wurtzite ZnTe, (10-10) facet, 11.1 Å thick film by HSE06@PBE => calculated smallest direct gap 2.558 eV; vs measured: ZnTe (P63mc): band gap = 2.3 eV (nanostructure, micro-photoluminescence of single nanowires at room temperature)